Simulation summary

K4CuAgSb2 (space group C2/m)
functional: r²SCAN+rVV10
bulk modulus: 21 GPa

4H-SnS2, shear strain of +0.75% between the [1-100] and [11-20] directions
functional: HSE06+D3
calculated smallest direct gap: 2.526 eV
energy relative to the unstrained cell: 0.213 meV/atom
shear stress: 0.361 GPa
experiment: unstrained SnS2 (P-3m1): smallest direct gap = 2.88 eV (optical measurement)

amorphous Si68Sc23La9 oxide
functional: HSE06
remark: a learned potential made the glass
calculated gap with tail states: 5.669 eV

Sr2PdO3 (space group Immm), neutral O vacancy, site 2d at 0.5 0 0.5, O-rich
functional: r2SCAN
unrelaxed formation energy: 3.75 eV
change of net moment: 0.0 μB

Ni8Pt6Zn (space group P-1)
functional: r2SCAN
volume: 12.8 Å³ per atom

AgScS2 (space group P-3m1), scandium-on-silver antisite defect
functional: r²SCAN with HSE06 band edges
remark: further charges may be stable
zero phonon line (hole capture at charge +1): 1.56 eV
relaxation energy (hole capture at charge +1): 0.26 eV
mean phonon energy (hole capture at charge +1): 35 meV
lower bound on the Huang Rhys factor (hole capture at charge +1): 7.6
classical barrier to nonradiative capture (hole capture at charge +1): 1.58 eV
emission peak if radiative (hole capture at charge +1): 1.29 eV

KCdSb (space group P6_3/mmc)
functional: r²SCANh
calculated band gap: 0.94 eV

Sr2Ca2SbBiO (space group I4mm), +2% uniaxial deformation along [001]
functional: PBEsol
remark: doubtful: two programs disagree under PBEsol
static permittivity: 23.0

LuMn6Sn6 (space group P6/mmm)
functional: r2SCAN
sizes of spin moments (with spin-orbit coupling, Mn): 3.55 μB

C2H10Li2N2O8S2 (space group C2/c)
functional: r²SCAN+rVV10
field gradient Vzz (Li): -0.038 ×10²¹ V/m²
field gradient's asymmetry (Li): 0.23
quadrupole coupling size (Li): 0.037 MHz
highest NQR line (Li): 0.019 MHz
field gradient Vzz (C): 3.70 ×10²¹ V/m²
field gradient's asymmetry (C): 0.40

Ir3Ni7 (space group C2/m)
functional: PBEsol
density of states within about 0.2 eV of the Fermi level: 1.776 states/eV per atom
shear modulus (Hill average): 121.9 GPa
Young's modulus (Hill average): 319.2 GPa
Poisson's ratio (Hill average): 0.310
longitudinal speed of sound in a polycrystal: 5.576 km/s
transverse speed of sound in a polycrystal: 2.928 km/s

CdTl2SnPo4 (space group I-42m)
functional: r²SCAN+rVV10
energy above hull: 0.0 meV/atom
cohesive energy: 2.66 eV/atom
density: 8.93 g/cm³
formation energy with spin-orbit coupling: -0.176 eV/atom

(001)-oriented BiInO3 surface (space group Pnma), terminated by 2 O, with O beneath, from the bulk band edges
functional: HSE06
surface ionization energy: 6.20 eV

Pd5PtAg4 (space group P4/mmm)
functional: r2SCAN
sizes of spin moments (with spin-orbit coupling, Pt): 0.21 μB
net spin moment (with spin-orbit coupling): 0.59 μB per formula unit

cubic TiC(100) grown on cubic ZnGa2O4(100)
functional: r²SCAN+rVV10
remark: this method failed a lab check: work of separation
work of separation: 1.48 J/m²

ordered GeSe0.25S0.75 (space group Pm), conduction electrons
functional: HSE06 + SOC
Seebeck coefficient at 600 K (doping 1e+18 per cm³): -539 μV/K
Seebeck coefficient at 600 K (doping 1e+19 per cm³): -341 μV/K
Seebeck coefficient at 600 K (doping 1e+20 per cm³): -153 μV/K
Seebeck coefficient at 600 K (doping 1e+21 per cm³): -67 μV/K

C7H6N2 (space group P21)
functional: GLLB-SC
mean electron mass: 3.38 electron masses

YNiGa4 (space group Cmcm), (112) surface, ending in Ga over Ni
functional: r2SCAN
outer atoms move out from slab middle (Ga): -0.09 Å

Y2Si2O7 (space group Pnma), 300 K
functional: r2SCAN
frequency below which heat is carried (50%): 66 cm-1
frequency below which heat is carried (90%): 150 cm-1

PrPtF7 (space group P2_1/c)
functional: r2SCAN
remark: 4f levels left out
gap slope with pressure: 22.9 meV/GPa
calculated gap slope with log volume: -0.97 eV
calculated least direct gap slope with log volume: -1.26 eV
hydrostatic bulk modulus: 42.3 GPa

orthorhombic LaS2
functional: r2SCAN
shear modulus: 40.7 GPa
Young's modulus: 103 GPa
Poisson ratio: 0.26
density: 4.82 g/cm³
hydrostatic bulk modulus: 70.9 GPa
universal anisotropy index: 0.13
experiment: LaS2 (cubic): density = 4.9 g/cm³ (theoretical density)

Ba3MgTe2S3 (space group P6_3/m), temperature: 600, bands: hse06, carriers: electrons, doping: 19
functional: AMSET without the carriers' screening of phonons (r²SCAN's bands fitted to HSE06's, with spin-orbit coupling)
mobility of electrons at 600 K by AMSET: 44 cm²/(V s)
mobility of electrons at 600 K by AMSET along the second-best axis: 0.0 cm²/(V s)
share of polar phonons in the pure crystal's scattering of electrons at 600 K: 83 %
rate at which polar phonons scatter electrons in the pure crystal at 600 K: 202.1 per ps
mobility with 10¹⁹ electrons per cm³ at 600 K by AMSET: 40 cm²/(V s)
conductivity with 10¹⁹ electrons per cm³ at 600 K by AMSET: 64 S/cm

AgAsF6 (space group R-3)
functional: r2SCAN
electrons per atom (filled shells, Ag 4d): 10
band centre from the valence band top (filled shells, Ag 4d): -0.41 eV
electrons per atom (filled shells, As 4s): 0.6
band centre from the valence band top (filled shells, As 4s): -10.91 eV
electrons per atom (filled shells, As 4p): 0.9
band centre from the valence band top (filled shells, As 4p): -7.15 eV

TiRh3Al2 (space group P4/mmm)
functional: r2SCAN
resistivity times mean free path along worst axis: 37.4 ×10⁻¹⁶ Ω m²